First-principles data

| Crystal | Symmetry | System | Theory | Remark | Result | experimental value |
|---|---|---|---|---|---|---|
| ilmenite-type MgGeO3 | R-3 | -0.5% uniaxial strain along [0001] | ωB97X | - | calculated smallest direct gap 11.18 eV | unstrained MgGeO3 (Pbca): optical gap = 5.68 eV (polycrystal, 295 K, diffuse reflectance) |
| lanthanum yttrium oxide | P2_1/m | on the lattice of LaScO3 | LDA | - | calculated smallest direct gap 3.327 eV | - |
| Bi2O2ClBr | P4mm | - | HSE | doubtful: it relaxed to a cell whose proportions differ from the given one's by over 8% | calculated smallest direct gap 3.932 eV | - |
| AlB2N3 | Cmc21 | at 4 GPa | optB88-vdW | - | calculated smallest direct gap 4.718 eV | - |
| Sc2InAl3N6 (scandium indium aluminum nitride) | P-3m1 | +1.6% biaxial strain in the (0001) plane, other dimensions held | HSE | - | calculated smallest direct gap 3.326 eV; E_strained − E_unstrained 9.133 meV per atom; mean in-plane normal stress in the tension-positive convention 9.177 GPa | - |
| AgInCl4 (silver indium chloride) | I-4 | - | AK13 | - | calculated smallest direct gap 3.845 eV | - |
| AsOF | R-3m | - | GLLB-SC | - | calculated smallest direct gap 5.741 eV | - |
| ScAl3N4 | Amm2 | +1% biaxial strain in the (010) plane | GGA-PBEsol | - | calculated smallest direct gap 3.136 eV | - |
| GeHf4C4Sn | I-4 | - | HSE | - | calculated smallest direct gap 1.135 eV | - |
| Ca2ScBiO6 (calcium scandium bismuth oxide) | Fm-3m | - | vdW-DF3-opt1 | - | calculated smallest direct gap 2.297 eV | - |
| Li2TaNbO6 (lithium tantalum niobium oxide) | Imm2 | - | DD-r2SCANH | - | calculated smallest direct gap 4.916 eV | - |
| ZrSe2Br2 | C2/m | -1.2% biaxial strain in the (001) plane | r2SCAN+rVV10 | - | calculated smallest direct gap 1.502 eV | - |